First-principles data

formula  space group  experimental value  method  remark  result
CrAsS$_{3}$  P-1  -  HSE06  -  theoretical least direct gap 1.48 eV
MgFeSi2N4  Pc  -  HSE06  -  theoretical least direct gap 3.53 eV
Ge3Sb4O12  I-43d  -  HSE06  -  theoretical least direct gap 4.82 eV; theoretical band gap with spin-orbit coupling 4.77 eV
Ca2Cu3O5  Immm  -  r²SCAN  -  theoretical least direct gap 0.71 eV
Rb$_{3}$IO$_{5}$  Cmcm  -  HSE06  -  theoretical least direct gap 3.91 eV; theoretical band gap with spin-orbit coupling 3.91 eV; theoretical least direct gap with spin-orbit coupling 3.91 eV
CsTlCdCl6  P312  -  HSE06  -  theoretical least direct gap 3.76 eV; theoretical band gap with spin-orbit coupling 3.72 eV; theoretical least direct gap with spin-orbit coupling 3.74 eV
DyWO4Br  P-1  -  HSE06  4f levels left out  theoretical least direct gap 3.96 eV; theoretical band gap with spin-orbit coupling 3.63 eV; theoretical least direct gap with spin-orbit coupling 3.88 eV
CaPd$_{3}$O$_{6}$  Cmmm  -  HSE06  -  theoretical least direct gap 1.26 eV; density 6.62 g/cm³; energy above competing phases 21 meV/atom
TiVO4  Cmmm  -  HSE06  -  theoretical least direct gap 2.63 eV
Cd2NpMoO8  Cmmm  -  r2SCAN+U  -  theoretical least direct gap 1.86 eV; theoretical band gap with spin-orbit coupling 1.60 eV
BaAl$_{2}$O$_{4}$  Pnma  BaAl2O4 (P63): band gap 5.8 eV (approximate), optical gap 6.5 eV (roughly, at 10 K, by ultraviolet excitation spectroscopy, on a powder)  HSE06  -  theoretical least direct gap 4.38 eV; theoretical band gap with spin-orbit coupling 4.38 eV
Ba2TeI2  P-3m1  -  r2SCAN+rVV10  -  theoretical least direct gap 3.13 eV; theoretical band gap with spin-orbit coupling 2.60 eV
CsK2PuI6  R3  -  HSE06  -  theoretical least direct gap 3.01 eV
Ba2InPbP  P21/m  -  HSE06  -  theoretical least direct gap 0.55 eV; theoretical band gap with spin-orbit coupling 0.13 eV; theoretical least direct gap with spin-orbit coupling 0.56 eV
TlBrO$_{4}$  Pnma  -  HSE06  -  theoretical least direct gap 4.94 eV; theoretical band gap with spin-orbit coupling 4.75 eV; theoretical least direct gap with spin-orbit coupling 4.88 eV
Co$_{3}$Se$_{2}$S$_{2}$  C2/m  -  HSE06  -  theoretical least direct gap 1.02 eV
In$_{2}$SiPo  I-42d  -  HSE06+D3  -  theoretical least direct gap 0.53 eV; density 6.11 g/cm³; energy above competing phases 141 meV/atom
Y$_{2}$W$_{3}$O$_{12}$  P-1  -  r²SCAN  -  theoretical least direct gap 4.06 eV
CaMg$_{8}$Hg$_{3}$S$_{12}$  P1  -  r2SCANh  -  theoretical least direct gap 2.97 eV; theoretical band gap with spin-orbit coupling 2.96 eV; density 3.53 g/cm³; energy above competing phases 63 meV/atom
Rb$_{2}$SmPuTe$_{4}$  P2/m  -  HSE06  4f levels left out  theoretical least direct gap 1.92 eV
HfGeTe$_{4}$  Cmc2$_{1}$  -  HSE06  -  theoretical least direct gap 0.76 eV
Cs$_{3}$FeO$_{4}$  Imm2  -  HSE06  -  theoretical least direct gap 2.31 eV
CaSiF₆  R-3, No. 148  -  HSE06  -  theoretical least direct gap 10.20 eV; theoretical band gap with spin-orbit coupling 10.15 eV
Mg$_{2}$ZrS$_{4}$  Cmcm  -  HSE06  -  theoretical least direct gap 1.36 eV; theoretical band gap with spin-orbit coupling 1.08 eV